Calculations on Al2 As2 Ga1 P1 [Imm2] (+6.75% shear, axes [100] and [001]) with rev-vdW-DF2 yield a calculated band gap of 1.12 eV. Calculations on F12 Rb1 Rh3 Tl2 [R-3m] with HSE yield a calculated band gap of 3.24 eV. With HSE, we obtain for Al5 As1 Ru6 [Immm] a calculated band gap of 0.00 eV. Calculations on Ge1 Pd3 [Pm-3m] with r²SCAN yield a calculated band gap of 0.00 eV. Calculations on Hg2 Mg1 Te4 Zn1 [P3m1] (at the lattice parameters of CdHg₂ZnTe₄) with evGW0@r2SCAN yield a calculated band gap of 0.84 eV. With r²SCAN, we obtain for CrFeP2 [Pmc21] a calculated band gap of 0.00 eV. Calculations on Zn3SbI3 [Pm] with MS-PBEl yield a calculated band gap of 1.23 eV. With MN12-SX, we obtain for Al4ZrGeS10 [Amm2] (+1% biaxial strain in the (100) plane, other dimensions held) a calculated band gap of 1.23 eV. Calculations on Mn1 Rh6 Ta1 [P4/mmm] with DFT-LDA yield a calculated band gap of 0.00 eV. With HSE, we obtain for K2TiCl6 [P-3m1] a calculated band gap of 3.36 eV. With HISS, we obtain for BaSnO₃ (barium metastannate) [C2/m] a calculated band gap of 4.68 eV. Experimentally, BaSnO3 (cubic perovskite, Pm-3m) has a band gap of 2.97 eV (single crystal, 300 K, STEM-EELS). With r2SCANh, we obtain for Be2 Ge1 Sb4 Sn1 [I-4] a calculated band gap of 0.63 eV. With r2SCAN+rVV10, we obtain for zircon-type holmium(III) phosphate (remark: 4f levels left out) a calculated band gap of 6.89 eV. Calculations on Mg2 Mn1 Sc2 [I4/mmm] with GGA-PBEsol yield a calculated band gap of 0.00 eV. Calculations on Cl2 I4 K2 Np1 [C2/m] with r2SCAN+U yield a calculated band gap of 1.53 eV. Calculations on ZnPdF4 [I-4] with HSE yield a calculated band gap of 2.59 eV. With r²SCAN, we obtain for Cl3 Li1 Na2 O3 W1 [R3] a calculated band gap of 3.83 eV. With TASK, we obtain for wurtzite ZnO [P63mc] (+1.5% shear strain between [11-20] and [1-100]) a calculated band gap of 2.02 eV. In experiments on unstrained ZnO (P63mc), the band gap is 3.2 eV (300 K). Calculations on B2 H8 K1 Tl1 [R-3m] with HSE yield a calculated band gap of 5.37 eV. Calculations on Mo2 Ru1 Ta1 W2 [I4/mmm] with rMS-RPBEl yield a calculated band gap of 0.00 eV. With HSE, we obtain for Bi2 Pb2 S5 [P-3m1] a calculated band gap of 1.27 eV. Calculations on Ge1 Ti3 [Pmmn] with r²SCAN yield a calculated band gap of 0.00 eV. With HSE, we obtain for Sr2Ag2F7 [C2/m] a calculated band gap of 1.36 eV. With HSEsol, we obtain for Al3 Hf2 Ru1 [P6₃/mmc] (uniaxial ε_[11-20] = +3.6%, ε⊥ = 0) a calculated band gap of 0.00 eV.